Calculated properties

| Compound | Space group | Case | Theory | Remark | Result | experiment |
|---|---|---|---|---|---|---|
| KLiThSe3 | Cmcm | at 300 K | r²SCAN+rVV10 | - | lattice thermal conductivity (κ_l) along [100] 2.6 W/m-K; lattice contribution to the b-axis thermal conductivity 0.46 W/m-K; lattice thermal conductivity along [001] 1.7 W/m-K | - |
| ZnRuTeO6 | P42nm | at 600 K | r2SCAN | - | lattice thermal conductivity (κ_l) along [100] 7.3 W/m-K; lattice contribution to the b-axis thermal conductivity 7.3 W/m-K; lattice thermal conductivity along [001] 8.5 W/m-K | - |
| orthorhombic Pt2Al | Pnma, no. 62 | at 300 K | r2SCAN | metallic, and in good metals electrons carry most of the heat; the lattice part leaves out scattering by electrons, so may be too high | lattice thermal conductivity 2.4 W/m-K; k_L (no isotope scattering) 2.4 W/m-K; lattice thermal conductivity of a polycrystal with 100 nm grains 1.9 W/m-K; lattice heat diffusivity 0.92 mm²/s; volumetric heat capacity at constant volume 2.66 MJ/(m³ K); heat-capacity-weighted anharmonic linewidth-to-frequency ratio in percent 2.6 | - |
| orthorhombic BaCuF5 | Immm, no. 71 | at 300 K | r2SCAN | - | lattice thermal conductivity 1.3 W/m-K; k_L (no isotope scattering) 1.3 W/m-K; lattice thermal conductivity of a polycrystal with 100 nm grains 1.2 W/m-K; lattice heat diffusivity 0.50 mm²/s; volumetric heat capacity at constant volume 2.58 MJ/(m³ K); heat-capacity-weighted anharmonic linewidth-to-frequency ratio in percent 7.2 | - |
| sulvanite Cu3NbTe4 | P-43m | at 300 K | r²SCAN+rVV10 | - | lattice thermal conductivity 5.7 W/m-K; k_L (no isotope scattering) 5.8 W/m-K; lattice thermal conductivity of a polycrystal with 100 nm grains 2.9 W/m-K; lattice heat diffusivity 3.7 mm²/s; volumetric heat capacity at constant volume 1.54 MJ/(m³ K); heat-capacity-weighted anharmonic linewidth-to-frequency ratio in percent 1.0 | - |
| grattarolaite (Fe3O3(PO4)) | - | at 600 K | r²SCAN+U | - | lattice thermal conductivity (κ_l) along [100] 2.1 W/m-K; lattice contribution to the b-axis thermal conductivity 2.1 W/m-K; lattice thermal conductivity along [001] 2.2 W/m-K | - |
| rhombohedral BaNb2O3(PO4)2 | R-3c, no. 167 | at 300 K | r2SCAN | - | lattice thermal conductivity 1.5 W/m-K; k_L (no isotope scattering) 1.5 W/m-K; lattice thermal conductivity of a polycrystal with 100 nm grains 1.4 W/m-K; lattice heat diffusivity 0.74 mm²/s; volumetric heat capacity at constant volume 2.08 MJ/(m³ K); heat-capacity-weighted anharmonic linewidth-to-frequency ratio in percent 3.8 | - |
| MnPS4 | C2/m | at 600 K | r²SCAN+rVV10 | metallic, and in good metals electrons carry most of the heat; the lattice part leaves out scattering by electrons, so may be too high | lattice thermal conductivity 9.4 W/m-K; k_L (no isotope scattering) 9.4 W/m-K; lattice thermal conductivity of a polycrystal with 100 nm grains 7.1 W/m-K; lattice heat diffusivity 4.2 mm²/s; volumetric heat capacity at constant volume 2.23 MJ/(m³ K); heat-capacity-weighted anharmonic linewidth-to-frequency ratio in percent 2.9 | - |
| CrSi2 | Fddd | at 300 K | r2SCAN | - | lattice thermal conductivity (κ_l) along [100] 28 W/m-K; lattice contribution to the b-axis thermal conductivity 23 W/m-K; lattice thermal conductivity along [001] 30 W/m-K | CrSi2 (P6222): thermal conductivity 10.5 W/(m K) (single crystal, in the basal plane, 300 K, less the electrons' part), thermal conductivity 14.5 W/(m K) (single crystal, along c, 300 K, less the electrons' part) |
| BaCuTe2O7 | Ama2 | at 600 K | r2SCAN | - | lattice thermal conductivity 2.3 W/m-K; k_L (no isotope scattering) 2.3 W/m-K; lattice thermal conductivity of a polycrystal with 100 nm grains 2.0 W/m-K; lattice heat diffusivity 0.85 mm²/s; volumetric heat capacity at constant volume 2.74 MJ/(m³ K); heat-capacity-weighted anharmonic linewidth-to-frequency ratio in percent 4.7 | - |
| SrHBr | P4/nmm | at 300 K | r2SCAN | - | lattice thermal conductivity (κ_l) along [100] 4.0 W/m-K; lattice contribution to the b-axis thermal conductivity 4.0 W/m-K; lattice thermal conductivity along [001] 2.4 W/m-K | - |
| orthorhombic BaAlSi4O3N5 | Cmc2_1, no. 36 | at 300 K | r2SCAN | - | lattice thermal conductivity (κ_l) along [100] 4.0 W/m-K; lattice contribution to the b-axis thermal conductivity 2.0 W/m-K; lattice thermal conductivity along [001] 2.7 W/m-K | - |